compound & space group & system & theory & remark & result & measured \\
\hline
GeMgO$_{3}$ & C2/m & - & PBEsol & - & magnetization M 0.00 μB per atom & - \\
Mg$_{3}$Ni$_{5}$O$_{8}$ & R$\bar{3}$m & - & GW (G₀W₀@r²SCAN) & - & calculated min. direct gap 4.25 eV; calculated E$_{g}$^SOC 4.18 eV; VBM splitting between the two spin channels 0.00 eV; separation of the spin-resolved conduction band edges E$_{c}$↑ and E$_{c}$↓ 0.18 eV; quasiparticle residue at the top of the valence band 0.71; Z(CBM) 0.66 & - \\
InMn$_{4}$Zr$_{5}$ & P4/mmm & - & r2SCAN & metallic, and in good metals electrons carry most of the heat & ratio of bulk to shear moduli (K/G) 1.74; longitudinal acoustic velocity 4.72 km/s; shear wave velocity 2.69 km/s; average sound velocity 2.99 km/s; T$_{Debye}$ 330 K; minimal lattice thermal conductivity (k$_{min}$) 0.77 W/mK & - \\
Fe$_{3}$Ga$_{4}$ & C2/m & - & r2SCAN & - & mean atomic volume 13.7 A^3/atom & volume 13.88 Å³/atom (diffraction) \\
MgP$_{2}$Rh$_{2}$ & I4/mmm & - & r2SCAN & - & real dielectric function ε$_{1}$(633 nm) 4.8; imaginary part of the dielectric constant at a wavelength of 633 nm 16 & - \\
Ir$_{4}$SSb$_{4}$Se$_{3}$ & R3 & - & PET-OMAD-S (machine-learned potential) & - & lowest Γ-point phonon frequency excluding acoustic modes (imaginary reported as negative) 95.36 cm-1 & - \\
MoNiP$_{8}$ & P$\bar{3}$1c & (10$\bar{1}$0) facet, terminated by 2 P over 2 P and 2 Ni and, on the other side, terminated by MoP$_{4}$ over MoP$_{4}$ & r2SCAN & - & mean surface energy γ 1.14 J/m2; average tensile surface stress (τ$_{11}$ + τ$_{22}$)/2 0.9 N/m & - \\
Co$_{2}$PtSc$_{3}$ & P4/mmm & - & r2SCAN & - & lightness (L*) 73; CIE 1976 a* coordinate 1; colour coordinate b* -2; CIE 1976 a,b chroma 3 & - \\
BaLaMgO$_{6}$Ru & I$\bar{4}$ & - & r2SCAN & has imaginary modes & most negative vibrational frequency of the lattice -44 cm-1; maximum phonon frequency 728 cm-1 & - \\
SmScO3 (samarium scandium oxide) & Pnma, orthorhombic & - & r2SCAN & - & E$_{form}$ -3.83 eV/atom & - \\
Bi$_{3}$NbO$_{9}$Ti & P2$_{1}$ & - & r2SCAN & - & mean atomic volume 13.3 A^3/atom & - \\
RuTi$_{2}$ & Cmcm & - & PBEsol+DMFT & - & largest persistent d-electron local moment in the paramagnet 0.158 Bohr magnetons; largest instantaneous d-shell moment m$_{inst}$ 1.639 Bohr magnetons; quasiparticle mass enhancement 1.168 & - \\
NbPt$_{9}$V$_{2}$ & P4/mmm & - & r2SCAN & - & D(E$_{F}$) 0.54 per eV per atom & - \\
RuCo2Ag & P3m1 & - & LDA & doubtful: it includes the strain energy of another functional's geometry & E$_{form}$ 0.35 eV/atom & - \\
MgTe & C2/m & - & HSE06+D3(BJ) & - & mean atomic volume 30.6 A^3/atom & MgTe (P63mc): volume 33.00 Å³/atom (diffraction) \\
zircon (O$_{4}$SiZr) & - & Si vacancy & PBE0 & v_Si(0) can rearrange into a lower defect; the host may rearrange around v_Si(0); the host may rearrange around v_Si(-1); v_Si can rearrange into a lower defect & (0/−) CTL above the VBM 2.66 eV & - \\
AsIMg$_{2}$ & R$\bar{3}$m & - & r²SCAN+rVV10 & - & first-neighbor distance r(Mg–As) 2.65 Å; first-neighbor distance r(Mg–I) 3.24 Å & - \\
Ba5BiAt5 & C2/m & - & r²SCAN+rVV10 & - & D(E$_{F}$) 0.47 per eV per atom & - \\
BaO$_{5}$Os & Imm2 & - & r²SCAN + SOC & - & energy separation of the spin-split valence bands 0.00 meV; SOC-induced conduction-band spin splitting 30 meV; spin-splitting strength α in the conduction band 0.11 eV Å & - \\
IrMo$_{4}$Ta$_{5}$ & P4/mmm & - & r2SCAN & - & average QTAIM charge of Ta 0.76 e; average QTAIM charge of Mo -0.56 e; average QTAIM charge of Ir -1.58 e & - \\
Ge$_{2}$Ir$_{2}$Nd & P4/nmm & - & r2SCAN & - & Im ε$_{inter}$ at ħω = 0.5 eV 40; Im ε$_{inter}$ at ħω = 0.75 eV 30; Im ε$_{inter}$ at ħω = 1 eV 40; Im ε$_{inter}$ at ħω = 1.25 eV 26; Im ε$_{inter}$ at ħω = 1.5 eV 25; Im ε$_{inter}$ at ħω = 2 eV 17 & - \\
MgPd(100) [Pm$\bar{3}$m] on top of Ba$_{3}$SiO$_{5}$(001) [I4/mcm] & - & - & r²SCAN+rVV10 & - & minimum distance across the interface d$_{min}$ 2.18 Å; dipole potential step across the interface 3.05 eV & - \\
AsBGaN & P$\bar{6}$m2 & -0.5% biaxial strain in the (0001) plane & rMGGAC & - & calculated band gap 0.50 eV & - \\
Co3NiP4 & Pm & - & r2SCAN & - & Drude plasma energy ħΩ_p 2.95 eV; √⟨v_F²⟩ 2.92 ×10⁵ m/s; product of electrical resistivity ρ and carrier mean free path λ 17.9 ×10⁻¹⁶ Ω m²; smallest principal plasma frequency 2.58 eV; highest plasma frequency ω$_{p}$ in any direction 3.17 eV; resistivity × MFP along the best axis 16.2 ×10⁻¹⁶ Ω m² & - \\